At the PBEsol level, Mn3Ag4In (space group I4/mmm) (remark: not the ground state) shows an atomic volume of 16.4 Å³/atom. At the rVV10 level, Mo2Ge (space group I4/mmm) shows an atomic volume of 15.8 Å³/atom. According to r2SCAN, Zr3C2N (space group P-3m1) has an atomic volume of 12.8 Å³/atom. According to AM05, Au2AgZn (space group P4/mmm) has an atomic volume of 16.0 Å³/atom. According to vdW-DF2, antifluorite sodium selenide has an atomic volume of 27.2 Å³/atom. Experimentally, Na2Se (Fm-3m) has a volume of 26.31 Å³/atom (diffraction). At the r2SCAN level, DyNiSn (space group P-62m) shows an atomic volume of 19.6 Å³/atom. Experimentally, DyNiSn (Pnma) has a volume of 20.26 Å³/atom (diffraction). At the r2SCAN level, La12Cr5C15 (space group P-62m) shows an atomic volume of 17.8 Å³/atom. According to HSE06+D3, TmPt3 (space group Pm-3m) has an atomic volume of 15.8 Å³/atom. Experimentally, TmPt3 (Pm-3m) has a volume of 16.48 Å³/atom (diffraction).